Calculated properties

Q: What does r²SCAN give for SrAgIn6 (P4/mmm)?
A: The EFG tensor eigenvalue Vzz for Sr is 1.18 ×10²¹ V/m², the ηQ(Sr) is 0.00, the magnitude of CQ(Sr) is 8.74 MHz, the highest Sr NQR frequency is 1.46 MHz, the EFG tensor eigenvalue Vzz for Ag is 1.77 ×10²¹ V/m² and the ηQ(Ag) is 0.00.

Task: estimate the r2SCAN+rVV10 result for Hg3PaSe2Br6 (C2/m).
Answer: mean Hg Bader volume 29.2 Å³, mean Pa Bader volume 18.9 Å³, mean Se Bader volume 32.1 Å³ and mean Br Bader volume 36.7 Å³

Task: estimate the HSE result for P_{Si} in Ru2Si3 (Pbcn) (Wyckoff 8d, x = 0.07, y = 0.21, z = 0.94) (remark: further charges may be stable).
Answer: donor level (0/+) above Ev 1.09 eV and donor level (0/+) below Ec 0.00 eV

Task: estimate the r2SCAN+U result for NaZnMoF6 (P-31c).
Answer: electron mass m* in the basal (ab) plane 0.61 m₀ and electron effective mass along [001] 0.70 m₀

Q: What does r²SCAN give for Ba6Y2Ga4O15 (P2/c)?
A: The distance to the convex hull is 0.0 meV/atom, the E_coh per atom is 5.64 eV atom⁻¹ and the ρ_calc is 5.75 g/cc.

Q: What does r²SCAN give for K2CdFCl3 (Immm)?
A: The cell volume per atom is 26.0 Å³/atom.

Q: What does r2SCAN+U give for layered LiCrO2 (R-3m)?
A: The frequency-pressure slope of the highest phonon mode is 2.9 cm-1/GPa, the γi of the highest-frequency mode is 0.67, the smallest Gruneisen parameter of phonon modes at 50 cm-1 and above is 0.67 and the incompressibility is 136 GPa.
Experimentally, it has a bulk modulus of 161 GPa (powder, 300 K, synchrotron X-ray diffraction in a diamond anvil cell with neon).

Q: What does r²SCAN give for SrAg3In9 (C2/m)?
A: The ρλ product along the least favorable axis is 19.4 ×10⁻¹⁶ Ω m².

Q: What does HSE give for Te_{i} in defect chalcopyrite CdAl2Te4 (remark: further charges may be stable)?
A: The transition level (0/2+) above Ev is 0.66 eV, the transition level (0/2+) below Ec is 1.91 eV, the transition level (2−/0) above Ev is 2.22 eV and the transition level (2−/0) below Ec is 0.36 eV.

Q: What does GGA-PBEsol give for TlNO2 (P3121)?
A: The electron effective mass m* is 0.99 m₀.

Task: estimate the r2SCAN+rVV10 result for Sn2SeS (P21/m) (temperature: 300).
Answer: c-axis phonon thermal conductivity κph at T = 300 K (Boltzmann transport equation, r²SCAN meta-GGA) 0.89 W/m·K

Q: What does r2SCAN+rVV10 give for Pr3SbTe2 (C2/m) (remark: 4f moments left out)?
A: The net magnetic moment μ is 0.00 Bohr magnetons per atom.

Task: estimate the HSE result for a nearest-neighbor F_{O}–Ge_{Ga} pair in monoclinic Ga2O3.
Answer: association energy (isolated defects minus complex) for (F_{O}-Ge_{Ga})[2+] formed from F_{O}[+] + Ge_{Ga}[+] -0.86 eV and association energy (isolated defects minus complex) for (F_{O}-Ge_{Ga})[0] formed from F_{O}[+] + Ge_{Ga}[+] + 2 e⁻ 0.14 eV

Q: What does HSE give for Na4Ti5O12 (P-3)?
A: The theoretical smallest direct band-gap energy Eg,dir is 4.25 eV and the theoretical Eg^SOC is 4.20 eV.

Q: What does r2SCAN+rVV10 give for InSiS3 (P-31m)?
A: The formation enthalpy is -0.74 eV atom⁻¹.

Task: estimate the r²SCAN result for Ag3PO4 (P-43n).
Answer: dE_g/dP 4.8 meV/GPa, theoretical volumetric deformation potential of the energy gap -0.45 eV, theoretical slope of the minimum direct gap vs. ln(V/V0) -0.45 eV and bulk modulus −V(∂P/∂V) 93.1 GPa

Q: What does r²SCAN give for Hf3Ni5 (Cmcm)?
A: The unscreened Drude plasma energy is 2.49 eV, the minimum unscreened ħω_p over polarizations is 2.24 eV, the lowest plasmon frequency is 15.78 eV, the plasmonic FOM (−Re ε/Im ε) at 633 nm is 0.17, the total solar absorptance of an opaque surface is 38 % and the fraction of daylight transmitted by a 10-nm-thick film is 20 %.

Task: estimate the r2SCAN+rVV10 result for Ba3Te2Se (P-3m1).
Answer: DOS effective mass md* of the conduction band 0.99 m₀, conduction-band effective DOS at 300 K 2.5e+19 cm^-3, energy of the next conduction band above the lowest one 1.26 eV, mh 0.77 m₀, hole density-of-states effective mass 1.3 m₀ and 300 K effective density of valence-band states NV 3.6e+19 cm^-3

Task: estimate the r²SCAN result for Y2Zr4Ga3N3 (C2/c).
Answer: cell volume per atom 17.0 Å³/atom

Q: What does r²SCAN give for Ti2Pd3Pt (Cmmm)?
A: The μ_0M_s is 0.17 T and the spin polarization of the density of states at the Fermi level is 48 %.

Task: estimate the r²SCAN result for VCo2Ni (P4/mmm).
Answer: EFG tensor eigenvalue Vzz for V -0.02 ×10²¹ V/m², EFG tensor eigenvalue Vzz for Co -1.70 ×10²¹ V/m², ηQ(Co) 0.22, magnitude of CQ(Co) 17.2 MHz, highest Co NQR frequency 3.67 MHz and EFG tensor eigenvalue Vzz for Ni -1.57 ×10²¹ V/m²

Q: What does r²SCAN give for the (011) Sc4ZrN5 surface (Immm) (outermost layer half a plane of Sc, subsurface N and Zr)?
A: The work function Φ is 2.15 eV.

Task: estimate the r2SCAN+rVV10 result for P63/mmc NiSb(10-11) on P21/c HfO2(111) (remark: this method failed a lab check: work of separation).
Answer: W_sep 1.07 J/m^2

Task: estimate the HSE result for Sc4Ge3 (I-43d).
Answer: theoretical VBM–CBM gap 0.00 eV